{"formula": "MnNi2InN", "sg": "P4/mmm", "xc": "PBEsol", "unit cell dimension a [Å]": 3.875, "⟨d⟩ from the Ni site to its 2 NNs [Å]": 1.937}
{"formula": "TiMo2AlC2", "sg": "P63/mmc", "case": "Re substituting for Mo, 1 in 16", "xc": "r2SCAN", "unit cell dimension a [Å]": 2.986, "c-axis length [Å]": 18.72, "mean dopant–neighbour distance over the 3 closest atoms [Å]": 2.089, "relative change in volume per atom [%]": -0.239}
{"formula": "tetragonal PbTiO3", "sg": "P4mm", "case": "+1.5% uniaxial strain along [110]", "measured": "unstrained PbTiO3 (P4mm): density 7.72 g/cm³ (ceramic); unstrained PbTiO3 (tetragonal perovskite, P4mm): a = 3.902, c = 4.143 Å", "xc": "r2SCAN", "unit cell dimension a [Å]": 3.907, "density [g/cm3]": 7.817, "mean nearest-neighbour distance [Å]": 2.005, "shortest center-to-vertex distance in the Pb coordination polyhedron [Å]": 2.512, "maximum distance from Pb to its first-shell neighbors [Å]": 2.824}
{"formula": "NaSmP2S6", "sg": "P21/c", "xc": "optB88-vdW", "unit cell dimension a [Å]": 11.628, "lattice constant b [Å]": 7.332, "c-axis length [Å]": 11.088, "β [°]": 111.44}
{"formula": "CsCdAuS2", "sg": "Cmme", "measured": "a = 6.583, b = 14.055, c = 6.037 Å (diffraction, on the paper's own axes)", "xc": "rev-vdW-DF2", "unit cell dimension a [Å]": 6.574, "lattice constant b [Å]": 13.841, "c-axis length [Å]": 6.142}
{"formula": "GaAl5N5P", "sg": "P3m1", "case": "+3% biaxial strain in the (0001) plane", "xc": "PBEsol", "unit cell dimension a [Å]": 3.306, "c-axis length [Å]": 15.49, "density [g/cm3]": 3.461, "mean nearest-neighbour distance [Å]": 1.949, "shortest center-to-vertex distance in the P coordination polyhedron [Å]": 2.207, "maximum distance from P to its first-shell neighbors [Å]": 2.392}
{"formula": "HfNbF6", "sg": "Fm-3m", "case": "biaxially strained by -1% in the (111) plane", "xc": "r2SCAN", "unit cell dimension a [Å]": 8.283, "density [g/cm3]": 4.507, "mean nearest-neighbour distance [Å]": 2.026, "shortest center-to-vertex distance in the F coordination polyhedron [Å]": 2.012, "maximum distance from F to its first-shell neighbors [Å]": 2.130, "lattice strain perpendicular to the (111) planes [%]": 2.064}
{"formula": "orthorhombic SiSe2", "sg": "Ibam", "measured": "a = 5.998, b = 9.669, c = 5.851 Å (diffraction, on the paper's own axes)", "xc": "r2SCAN", "unit cell dimension a [Å]": 6.269, "lattice constant b [Å]": 9.951, "c-axis length [Å]": 5.875}
{"formula": "InAl3P3As", "sg": "R3m", "xc": "r2SCAN", "unit cell dimension a [Å]": 3.982, "c-axis length [Å]": 39.08, "density [g/cm3]": 3.376, "mean nearest-neighbour distance [Å]": 2.404}
{"formula": "Ca6Mg2O", "sg": "Fm-3m", "xc": "r2SCAN", "unit cell dimension a [Å]": 10.24, "density [g/cm3]": 1.886, "mean nearest-neighbour distance [Å]": 2.720, "closest atom–atom distance [Å]": 2.462}
{"formula": "TaNbInC", "sg": "P-6m2", "xc": "r2SCAN", "unit cell dimension a [Å]": 3.168, "c-axis length [Å]": 14.44, "density [g/cm3]": 10.61, "mean nearest-neighbour distance [Å]": 2.393}
{"formula": "TaNbN2", "sg": "P-3m1", "case": "biaxially strained by +0.75% in the (11-20) plane", "xc": "r2SCAN", "unit cell dimension a [Å]": 2.931, "c-axis length [Å]": 5.912, "density [g/cm3]": 11.47, "mean nearest-neighbour distance [Å]": 2.230, "shortest center-to-vertex distance in the Nb coordination polyhedron [Å]": 2.263, "maximum distance from Nb to its first-shell neighbors [Å]": 2.268}
{"formula": "hexagonal Sb2Te", "measured": "a = 4.272, c = 17.633 Å", "xc": "r2SCAN+D3(BJ)", "unit cell dimension a [Å]": 4.308, "c-axis length [Å]": 17.78, "density [g/cm3]": 6.471, "mean nearest-neighbour distance [Å]": 2.981, "shortest center-to-vertex distance in the Sb coordination polyhedron [Å]": 2.911, "maximum distance from Sb to its first-shell neighbors [Å]": 3.165}
{"formula": "Cd3Zn5Se4Te4", "sg": "R3m", "xc": "r2SCAN", "unit cell dimension a [Å]": 4.275, "c-axis length [Å]": 84.69, "density [g/cm3]": 5.539, "mean nearest-neighbour distance [Å]": 2.575, "shortest center-to-vertex distance in the Te coordination polyhedron [Å]": 2.627, "maximum distance from Te to its first-shell neighbors [Å]": 2.821}
{"formula": "CuZnAs", "sg": "F-43m", "measured": "a = 5.872 Å (cubic)", "xc": "r2SCAN", "unit cell dimension a [Å]": 5.760, "density [g/cm3]": 7.086, "mean nearest-neighbour distance [Å]": 2.494, "closest atom–atom distance [Å]": 2.494}
{"formula": "AuAl8", "sg": "I4/mmm", "xc": "r2SCAN", "unit cell dimension a [Å]": 8.489, "c-axis length [Å]": 3.976, "density [g/cm3]": 4.785, "mean nearest-neighbour distance [Å]": 2.816}
{"formula": "Hf2Au", "sg": "I4/mmm", "measured": "a = 3.231, c = 11.606 Å (X-ray powder diffraction)", "xc": "revPBE", "unit cell dimension a [Å]": 3.266, "c-axis length [Å]": 11.814}
{"formula": "MgCu2SiTe4", "sg": "I-42m", "xc": "PBEsol", "unit cell dimension a [Å]": 6.107, "c-axis length [Å]": 11.69, "density [g/cm3]": 5.254, "mean nearest-neighbour distance [Å]": 2.581}
{"formula": "CoPtNi2Al2", "sg": "P4mm", "case": "zinc substituting for cobalt, 1-in-4 replacement", "xc": "r2SCAN", "unit cell dimension a [Å]": 2.866, "c-axis length [Å]": 8.997, "relative change in volume per atom [%]": 1.085}
{"formula": "AuSn", "sg": "P21/m", "measured": "AuSn (NiAs type, P63/mmc): density 11.6 g/cm³", "xc": "PBEsol", "unit cell dimension a [Å]": 4.357, "lattice constant b [Å]": 3.643, "c-axis length [Å]": 5.567, "density [g/cm3]": 12.21, "mean nearest-neighbour distance [Å]": 2.795, "angle between the a and c axes of the conventional cell [°]": 103.6}
{"formula": "Sc2Cr2CSi2", "sg": "C2/m", "case": "+2% axial strain in the [001] direction", "xc": "r2SCAN", "unit cell dimension a [Å]": 10.38, "lattice constant b [Å]": 3.459, "c-axis length [Å]": 6.836, "density [g/cm3]": 4.340, "mean nearest-neighbour distance [Å]": 2.157, "shortest center-to-vertex distance in the Cr coordination polyhedron [Å]": 1.879}
{"formula": "BaMn2As2", "sg": "I4/mmm", "measured": "a = 4.163, c = 13.448 Å (ThCr2Si2-type tetragonal, powder X-ray diffraction)", "xc": "r2SCAN", "unit cell dimension a [Å]": 4.176, "c-axis length [Å]": 13.508}
{"formula": "CdZn3Se4", "sg": "Pmm2", "xc": "HSE06", "unit cell dimension a [Å]": 4.097, "lattice constant b [Å]": 8.227, "c-axis length [Å]": 5.816, "density [g/cm3]": 5.289, "mean nearest-neighbour distance [Å]": 2.492, "avg. distance from Se to its 4 NNs [Å]": 2.518}
{"formula": "BaIn2O4", "sg": "P21/c", "xc": "BEEF-vdW", "unit cell dimension a [Å]": 10.588, "lattice constant b [Å]": 5.941, "c-axis length [Å]": 14.712, "β [°]": 110.02}
{"formula": "La2Ni3CuAs4", "sg": "P-4m2", "case": "gold substituting for copper, 1-in-4 replacement", "xc": "r2SCAN", "unit cell dimension a [Å]": 4.290, "c-axis length [Å]": 9.511, "mean dopant–neighbour distance over the 4 closest atoms [Å]": 2.594, "relative change in volume per atom [%]": 1.164}
{"formula": "ZrS2Br2", "case": "nanosheet", "xc": "HSE06", "unit cell dimension a [Å]": 6.831, "lattice constant b [Å]": 12.08, "geometric thickness (center to center of the outermost atoms) [Å]": 3.947}
{"formula": "Ba2TiRuO6", "sg": "I4/mmm", "xc": "r2SCAN", "unit cell dimension a [Å]": 5.655, "c-axis length [Å]": 7.988, "density [g/cm3]": 6.756, "mean nearest-neighbour distance [Å]": 2.157}
{"formula": "WAu4", "sg": "I4/m", "xc": "r2SCAN", "unit cell dimension a [Å]": 6.383, "c-axis length [Å]": 4.172, "density [g/cm3]": 18.99, "mean nearest-neighbour distance [Å]": 2.829}
{"formula": "Ti3Ir2Si3", "sg": "Cmcm", "case": "ruthenium substituting for iridium, 1-in-12 replacement", "xc": "r2SCAN", "unit cell dimension a [Å]": 3.816, "lattice constant b [Å]": 10.03, "c-axis length [Å]": 12.39, "mean dopant–neighbour distance over the 4 closest atoms [Å]": 2.360, "relative change in volume per atom [%]": 0.009}
{"formula": "Ti3TaC3", "sg": "Cmcm", "case": "+0.8% biaxial strain in the (010) plane", "xc": "r2SCAN", "unit cell dimension a [Å]": 8.781, "lattice constant b [Å]": 8.587, "c-axis length [Å]": 4.361, "density [g/cm3]": 7.283, "mean nearest-neighbour distance [Å]": 2.116, "shortest center-to-vertex distance in the Ta coordination polyhedron [Å]": 2.158}
{"formula": "GaAl4N5", "sg": "I4/m", "case": "pressurized to 8 GPa", "xc": "r2SCAN", "unit cell dimension a [Å]": 6.386, "c-axis length [Å]": 4.036, "density [g/cm3]": 4.997, "mean nearest-neighbour distance [Å]": 1.991, "shortest center-to-vertex distance in the Ga coordination polyhedron [Å]": 2.018, "maximum distance from Ga to its first-shell neighbors [Å]": 2.062}
{"formula": "Co3PdNi3", "sg": "R3", "case": "zinc substituting for palladium, 1-in-4 replacement", "xc": "r2SCAN", "unit cell dimension a [Å]": 6.642, "c-axis length [Å]": 6.158, "mean dopant–neighbour distance over the 12 closest atoms [Å]": 2.520, "relative change in volume per atom [%]": -0.853}